{"formula": "L12 CrPt3", "sg": "Pm-3m", "xc": "rev-vdW-DF2", "c12 [GPa]": 194.1, "c44 [GPa]": 123.8, "maximum local spin moment [Bohr magnetons]": 2.654, "Poisson's ratio from the Hill-averaged bulk and shear moduli": 0.316, "polycrystalline longitudinal elastic wave velocity vl [km/s]": 4.640, "isotropic aggregate VS [km/s]": 2.409, "measured": "ordered moment 2.88 μB (for Cr, polarized neutron diffraction)"}
{"formula": "LiCa4LaMg2S8", "sg": "C2/m", "xc": "DD-r²SCANH with spin-orbit coupling", "computed VBM–CBM gap [eV]": 3.91}
{"formula": "Bi2VAsO8", "sg": "I-4", "case": "on the lattice of Y2VAsO8", "xc": "HSE06+BSE", "binding energy of the first direct exciton [eV]": 0.396, "photon energy of the first optically allowed exciton resonance [eV]": 2.974, "lowest photon energy hν with α ≥ 10 μm⁻¹ [eV]": 2.825, "reflectance R at λ = 589 nm [%]": 20.13, "589 nm refractive index": 2.627}
{"formula": "SrIr4In8", "sg": "I4/mmm", "xc": "r2SCAN", "density of states at the Fermi energy including spin-orbit interaction [per eV per atom]": 0.57}
{"formula": "Zr₄MoGa", "sg": "#124", "xc": "r2SCAN", "average volume per atom [Å³/atom]": 20.7}
{"formula": "Zr₂W₄Al₃C₃", "sg": "#15", "xc": "r2SCAN", "plasma frequency [eV]": 2.17, "root-mean-square Fermi velocity [×10⁵ m/s]": 2.34, "ρ0λ product [×10⁻¹⁶ Ω m²]": 26.4, "smallest intraband plasma frequency [eV]": 1.77, "Drude plasma energy (maximum over directions) [eV]": 2.54, "best-axis ρλ [×10⁻¹⁶ Ω m²]": 19.5}
{"formula": "InGe₆Te₈", "sg": "#148", "xc": "r²SCAN+rVV10", "stiffness matrix element C11 [GPa]": 56.8, "stiffness matrix element C12 [GPa]": 22.2, "stiffness matrix element C13 [GPa]": 17.8, "stiffness matrix element C33 [GPa]": 20.1, "stiffness matrix element C44 [GPa]": 7.1, "stiffness matrix element C14 [GPa]": 4.6}
{"formula": "Bi₂O₂Se", "sg": "#15", "case": "(100) slab, 8.3 Å thick film", "xc": "r2SCAN", "surface IP [eV]": 4.70, "measured": "Bi2O2Se (I4/mmm): surface ionisation energy 5.1 eV (n-type, valence band level)"}